LiAgGa2S4 (I-42m), -1.2% (001) biaxial strain; HSE06@PBE; calculated E_g (direct): 2.684 eV
MgSiTe3 (Pcca); r2SCAN+rVV10; calculated density: 4.25 g/cm³; energy relative to competing phases: 44 meV/atom; cohesive energy (E_coh): 3.25 eV/atom
Li2TaNbO6 (R-3); DFT (PBEsol); mean high-frequency relative permittivity: 5.906; zero-frequency electronic refractive index (directional average): 2.430; Δn (n_e − n_o): 0.110
Th3P4-type La3Se4; r2SCAN meta-GGA; calculated density: 6.45 g/cm³; energy relative to competing phases: 18 meV/atom; cohesive energy (E_coh): 5.43 eV/atom; N(E_F): 0.97 per eV per atom
Ba2TiNbO6 (P4/mmm), neutral Ba vacancy, 30-atom cell, from the pure elements; r2SCAN meta-GGA; E_form: 4.11 eV
CsIr4B4 (P42/n); r2SCAN meta-GGA; atomic volume: 13.6 Å3/atom
Ni3Sn2Bi2 (Cm); DFT (PBEsol); electronic DOS in a window of about ±0.4 eV centered on the Fermi energy: 0.473 states/eV per atom
Mn2GeO5 (P-1); r2SCAN+U+rVV10; calculated density: 5.41 g/cm³
MgPb3S4 (Pm-3m); DFT (PBE) (remark: doubtful: it includes the strain energy of another functional's geometry); E_mix (ref. PbS and MgS, both Fm-3m): 114.1 meV/atom
Cr2Ni3B4 (Immm); a learned potential, quasi-harmonic to first order, on a structure that the potential relaxed and DFT didn't; direction-averaged linear CTE at 300 K (MLIP): 8.5 ×10⁻⁶ K⁻¹; mean α_L (ML potential, 300–1000 K): 10.2 ×10⁻⁶ K⁻¹; average Grüneisen parameter at 300 K from a machine-learning potential: 1.69; thermal pressure coefficient at 300 K from a machine-learning potential: 5.98 MPa/K; a-axis CTE at 300 K (MLIP): 9.6 ×10⁻⁶ K⁻¹; α_b (300 K, MLIP): 9.2 ×10⁻⁶ K⁻¹
SrSc2S4 (P2/m); r2SCAN meta-GGA; total magnetic moment per atom: 0.00 μB/atom
molybdenum dihydride (MoH2) (P63mc); r2SCAN meta-GGA; calculated density: 7.83 g/cm³; energy relative to competing phases: 65 meV/atom; cohesive energy (E_coh): 3.37 eV/atom; N(E_F): 0.27 per eV per atom
BeNi2O5 (P3m1); r2SCAN+rVV10; atomic volume: 9.1 Å3/atom
NaTlO2 (R-3m); DFT (PBEsol); atomic volume: 13.5 Å3/atom
Li2BeF4 (Pmn21); r2SCAN meta-GGA; calculated density: 2.30 g/cm³; energy relative to competing phases: 60 meV/atom; cohesive energy (E_coh): 4.77 eV/atom
Fr2TeI4Br2 (I4/mmm); HSE06 hybrid DFT; calculated E_g (direct): 2.31 eV
GaSb with +1.5% applied strain; VASP (mBJ); log₁₀ C_eeh (direct): -28.44 cm⁶/s; log10 of the direct hole Auger coefficient C_p: -28.24 cm⁶/s; min(E_X, E_L) − E_Γ: 0.239 eV
Ta2SiCS4 (P-3m1); r2SCAN+rVV10; E_f: -0.89 eV/atom
YCuOTe (P4/nmm); DFT (PBE); total magnetic moment per atom: 0.00 μB/atom
Hf2InS (P-6m2); r2SCAN meta-GGA; electron-phonon resistivity at 300 K: 35.0 μΩ cm
LaWN3 (Pna21), temperature: 300; Boltzmann equation in PET-MAD, on a structure that the potential relaxed and DFT didn't; mean lattice thermal conductivity κ_L at 300 K (BTE, machine learning potential): 3.68 W/(m K); highest principal lattice thermal conductivity at 300 K from the Peierls–Boltzmann equation with a machine-learned force field: 4.24 W/(m K); κ_L along the lowest-κ direction at 300 K (MLIP, BTE): 2.58 W/(m K); κ_L anisotropy (max/min) at 300 K from the phonon BTE with an ML potential: 1.64; mean phonon thermal conductivity κ_ph at 300 K for isotopically pure material (Boltzmann transport, machine-learned force field): 3.69 W/(m K); mean relative phonon linewidth at 300 K (BTE, machine-learning potential): 2.9 %
germanium(II) sulfide (GeS) (P213); r2SCAN+rVV10; frequency of the softest optical mode at the Brillouin-zone center: 57 cm-1; highest phonon frequency: 324 cm-1
AlBO3 (C2/m); r2SCAN meta-GGA; atomic volume: 7.5 Å3/atom [experimental value: AlBO3 (R-3c): volume 7.91 Å³/atom (diffraction)]
GeSi2O6 (C2/c); HSE06 hybrid DFT; calculated band gap E_g: 6.81 eV